Simulation summary

DFT (r2SCAN) gives Mg4RhCu (space group I422) a volume of 17.9 Å³/atom. DFT (r2SCAN) gives AgIn₂Sn₂(110) (space group I4mm, #107) (11.5 Å film) a work function of 4.02 eV. OFR2 predicts that arsenous iodide (space group R-3, #148) (remark: it relaxed far from the starting structure) has a computed least direct gap of 2.13 eV. hybrid DFT (HSE06) gives Al₄NAs₃ (space group Pmm2, #25) a volume of 19.0 Å³/atom. DFT (r2SCAN) gives defect chalcopyrite HgIn₂Te₄ a static dielectric constant of 13.9. Measurements on HgIn2Te4 (defect stannite, I-42m) find a static permittivity of 9.64 (single crystal, along c, 300 K, infrared reflectivity). r²SCAN+rVV10 predicts that an orthorhombic MoO₃(100)/monoclinic As₂Te₃(001) stack has a work of separation of 0.253 J/m², a shortest distance across of 2.86 Å and an interface dipole of 1.40 eV. r²SCAN+rVV10 predicts that β-anhydrous magnesium chloride (space group P-3m1, #164) has a volume of 22.1 Å³/atom. When it is measured, the volume is 22.68 Å³/atom (diffraction). PET-OMat-S (machine-learned potential) gives LiScSSe (space group Cc, #9) a bulk modulus of 33 GPa. DFT (r2SCAN) gives ZnP (space group P-1, #2) (at 300 K) a frequency below which heat is carried (50%) of 57 cm-1 and a frequency below which heat is carried (90%) of 133 cm-1. DFT (r2SCAN) predicts that the neutral point defect Vac(Si) in orthorhombic distrontium silicide (space group Pnma, #62) (Si-rich) has a formation energy of 2.33 eV. r²SCAN+rVV10 predicts that AuVTe₄ (space group P2₁/c, #14) has a plasma frequency of 1.70 eV, a rms Fermi velocity of 2.90 ×10⁵ m/s, a resistivity times mean free path of 62.6 ×10⁻¹⁶ Ω m², a lowest plasma frequency of 1.19 eV, a highest plasma frequency of 1.98 eV and a resistivity times mean free path along best axis of 46.9 ×10⁻¹⁶ Ω m². LDA+SOC predicts that ordered LaPd₂Ga₀.₅Al₁.₅ (space group P-4m2, #115) (-1.2% uniaxial strain along [001]) has a volume of 18.6 Å³/atom. DFT (r2SCAN) predicts that K₃PtH₅ (space group P4/mbm, #127) has a volume of 17.2 Å³/atom. r²SCAN+rVV10 gives Cs₂Bi₂SnS₆ (space group C2/m, #12) an energy above hull of 19 meV/atom, a cohesive energy of 3.43 eV/atom, a density of 4.88 g/cm³ and a formation energy with spin-orbit coupling of -0.764 eV/atom. DFT (r2SCAN) predicts that ordered Mg₀.₂₅Zn₀.₇₅Ag (space group Pmm2, #25) has a states at the Fermi level per eV per atom of its element (Ag 4d) of 0.036 and a states at the Fermi level per eV per atom of its element (Zn 3d) of 0.004. DFT (r2SCAN) predicts that lanthanum orthotantalate (space group C2/c, #15) has an electrons per atom (filled shells, La 5d) of 1.1, a band centre from the valence band top (filled shells, La 5d) of -2.64 eV, an electrons per atom (filled shells, La 4f) of 0.2, a band centre from the valence band top (filled shells, La 4f) of -1.63 eV, an electrons per atom (filled shells, Ta 5d) of 2.4 and a band centre from the valence band top (filled shells, Ta 5d) of -3.22 eV.